Computed values

Crystal; Space group; System; Functional; Remark; Result; experiment
tetragonal GaCsO2; #122; -; r2SCAN; -; static dielectric constant 11.3; -
orthorhombic Ni2Lu7Te2; #44; -; r2SCAN+rVV10; -; net magnetic moment 0.00 μB/atom; -
rock-salt NaBr; Fm-3m; +1% biaxial strain in the (111) plane; GW (G₀W₀@LDA); -; calculated smallest direct gap 6.523 eV; unstrained NaBr (NaCl structure, Fm-3m): band gap 7.5 eV
rhombohedral Ta2PbTe4; #166; -; r2SCAN+rVV10; -; formation energy -0.35 eV/atom; -
O3-NaCoO2; R-3m; -; PBEsol; doubtful; lattice thermal conductivity along the c axis at 300 K 13.00 W/(m K); thermal conductivity 37 W/(m K) (in the basal plane, 300 K)
NaFe3F10; I-42m; -; PBE+U; -; net magnetic moment 0.00 μB/atom; -
hexagonal Ni4AcGe; #187; -; r2SCAN; -; net magnetic moment 0.00 μB/atom; -
tetragonal FeMn2Si; #119; -; r2SCAN; -; net magnetic moment 0.31 μB/atom; -